Cs<sub>4</sub>Rb<sub>2</sub>ZnFeO<sub>5</sub> (Cm, no. 8) / HSE06 hybrid DFT / maximum absolute local magnetic moment on Fe (atomic-sphere integration) 3.27 Bohr magnetons / maximum absolute local magnetic moment on O (atomic-sphere integration) 0.14 Bohr magnetons
NpO<sub>2</sub>Cl<sub>2</sub> (Pnma, no. 62) / HSE06 hybrid DFT / maximum absolute local magnetic moment on Np (atomic-sphere integration) 0.79 Bohr magnetons
Y<sub>6</sub>Al<sub>3</sub>S<sub>14</sub> (P3, no. 143) / HSE06 hybrid DFT / maximum absolute local magnetic moment on S (atomic-sphere integration) 0.18 Bohr magnetons
KLiVCl6 (C2) / HSE06 hybrid DFT / maximum absolute local magnetic moment on V (atomic-sphere integration) 0.95 Bohr magnetons
SrFeF<sub>5</sub> (Cm, no. 8) / HSE06 hybrid DFT / maximum absolute local magnetic moment on Fe (atomic-sphere integration) 4.05 Bohr magnetons / maximum absolute local magnetic moment on F (atomic-sphere integration) 0.12 Bohr magnetons
15R-BaMnO<sub>3</sub> / HSE06 hybrid DFT / maximum absolute local magnetic moment on Mn (atomic-sphere integration) 2.62 Bohr magnetons [expt.: BaMnO3 (hexagonal, P63/mmc): ordered moment = 3 μB (for Mn, 1.8 K)]
Ta<sub>4</sub>MoS<sub>8</sub> (P-3m1, no. 164) / HSE06 hybrid DFT / maximum absolute local magnetic moment on Ta (atomic-sphere integration) 0.38 Bohr magnetons / maximum absolute local magnetic moment on Mo (atomic-sphere integration) 0.26 Bohr magnetons
Ce<sub>2</sub>W<sub>3</sub>O<sub>12</sub> (C2/c, no. 15) / HSE06 hybrid DFT / maximum absolute local magnetic moment on Ce (atomic-sphere integration) 0.94 Bohr magnetons
CsFeF<sub>4</sub> (Pmma, no. 51) / HSE06 hybrid DFT / maximum absolute local magnetic moment on Fe (atomic-sphere integration) 4.06 Bohr magnetons / maximum absolute local magnetic moment on F (atomic-sphere integration) 0.12 Bohr magnetons
Sb<sub>2</sub>P<sub>5</sub>O<sub>16</sub> (Pc, no. 7) / HSE06 hybrid DFT / maximum absolute local magnetic moment on Sb (atomic-sphere integration) 0.17 Bohr magnetons / maximum absolute local magnetic moment on O (atomic-sphere integration) 0.12 Bohr magnetons
MnCmTeO<sub>6</sub> (C2/c, no. 15) / HSE06 hybrid DFT / largest absolute local magnetic moment on Cm (within atomic spheres) 6.46 Bohr magnetons / maximum absolute local magnetic moment on Mn (atomic-sphere integration) 3.35 Bohr magnetons
Na<sub>3</sub>CoIn<sub>3</sub>O<sub>8</sub> (R-3m, no. 166) / HSE06 hybrid DFT / maximum absolute local magnetic moment on Co (atomic-sphere integration) 1.15 Bohr magnetons
MgMnI<sub>4</sub> (R-3m, no. 166) / HSE06 hybrid DFT / maximum absolute local magnetic moment on Mn (atomic-sphere integration) 4.63 Bohr magnetons
CuSe<sub>6</sub>Br<sub>2</sub> (P-1, no. 2) / HSE06 hybrid DFT / maximum absolute local magnetic moment on Cu (atomic-sphere integration) 0.47 Bohr magnetons
UBe2RbCl8 (R-3) / HSE06 hybrid DFT / maximum absolute local magnetic moment on U (atomic-sphere integration) 2.74 Bohr magnetons
CuNiF<sub>4</sub> (Cmmm, no. 65) / HSE06 hybrid DFT / maximum absolute local magnetic moment on Ni (atomic-sphere integration) 1.75 Bohr magnetons / maximum absolute local magnetic moment on Cu (atomic-sphere integration) 0.83 Bohr magnetons
Sr2ZrIrO6 (P21/c) / HSE06 hybrid DFT / maximum absolute local magnetic moment on Ir (atomic-sphere integration) 0.52 Bohr magnetons
Cs<sub>2</sub>MoBr<sub>5</sub>Cl (Fmm2, no. 42) / HSE06 hybrid DFT / maximum absolute local magnetic moment on Mo (atomic-sphere integration) 1.40 Bohr magnetons
SrMnF<sub>6</sub> (R-3, no. 148) / HSE06 hybrid DFT / maximum absolute local magnetic moment on Mn (atomic-sphere integration) 2.53 Bohr magnetons
Ba<sub>2</sub>Gd<sub>2</sub>Co<sub>4</sub>O<sub>11</sub> (P2/m, no. 10) / HSE06 hybrid DFT (remark: In HSE06's run a moment on Co fell from 2.61 to 1.66 μB. In many like cases that we examined, a state that kept its moment lay lower in HSE06, so this gap may be a higher state's, and far off) / maximum absolute local magnetic moment on Gd (atomic-sphere integration) 6.93 Bohr magnetons / maximum absolute local magnetic moment on Co (atomic-sphere integration) 2.72 Bohr magnetons / maximum absolute local magnetic moment on O (atomic-sphere integration) 0.14 Bohr magnetons
CuMg<sub>2</sub>V<sub>2</sub>O<sub>8</sub> (P2<sub>1</sub>/c, no. 14) / HSE06 hybrid DFT / maximum absolute local magnetic moment on Cu (atomic-sphere integration) 0.75 Bohr magnetons
Mg<sub>30</sub>CoSnO<sub>32</sub> (P4/mmm, no. 123) / HSE06 hybrid DFT / maximum absolute local magnetic moment on Co (atomic-sphere integration) 2.52 Bohr magnetons
YTh<sub>3</sub>O<sub>8</sub> (C2/m, no. 12) / HSE06 hybrid DFT / maximum absolute local magnetic moment on O (atomic-sphere integration) 0.46 Bohr magnetons
Pa<sub>2</sub>IBr<sub>8</sub> (C2/m, no. 12) / HSE06 hybrid DFT / maximum absolute local magnetic moment on Pa (atomic-sphere integration) 0.46 Bohr magnetons
Li<sub>2</sub>Cr<sub>2</sub>(HPO<sub>4</sub>)<sub>3</sub>(PO<sub>4</sub>) (P1, no. 1) / HSE06 hybrid DFT / maximum absolute local magnetic moment on Cr (atomic-sphere integration) 2.28 Bohr magnetons
MnSnO<sub>4</sub> (I4<sub>1</sub>md, no. 109) / HSE06 hybrid DFT / maximum absolute local magnetic moment on Mn (atomic-sphere integration) 2.64 Bohr magnetons
Rb<sub>3</sub>TiBr<sub>6</sub> (P2<sub>1</sub>/c, no. 14) / HSE06 hybrid DFT / maximum absolute local magnetic moment on Ti (atomic-sphere integration) 0.87 Bohr magnetons
CsCuCl3 (C2/m) / HSE06 hybrid DFT / maximum absolute local magnetic moment on Cu (atomic-sphere integration) 0.68 Bohr magnetons [expt.: CsCuCl3 (P6122): ordered moment = 0.58 μB (for Cu, at 4.2 K, by neutron diffraction, on a single crystal)]
Cr<sub>2</sub>O<sub>2</sub>ClF (Pmm2, no. 25) / HSE06 hybrid DFT / maximum absolute local magnetic moment on Cr (atomic-sphere integration) 2.48 Bohr magnetons
Ag<sub>4</sub>O<sub>3</sub> (C2/c, no. 15) / HSE06 hybrid DFT / maximum absolute local magnetic moment on Ag (atomic-sphere integration) 0.37 Bohr magnetons / maximum absolute local magnetic moment on O (atomic-sphere integration) 0.34 Bohr magnetons
Na<sub>3</sub>In<sub>3</sub>IrO<sub>8</sub> (R-3m, no. 166) / HSE06 hybrid DFT / maximum absolute local magnetic moment on Ir (atomic-sphere integration) 0.55 Bohr magnetons
Cs<sub>4</sub>MnSbCl<sub>12</sub> (P4/mmm, no. 123) / HSE06 hybrid DFT / maximum absolute local magnetic moment on Mn (atomic-sphere integration) 3.75 Bohr magnetons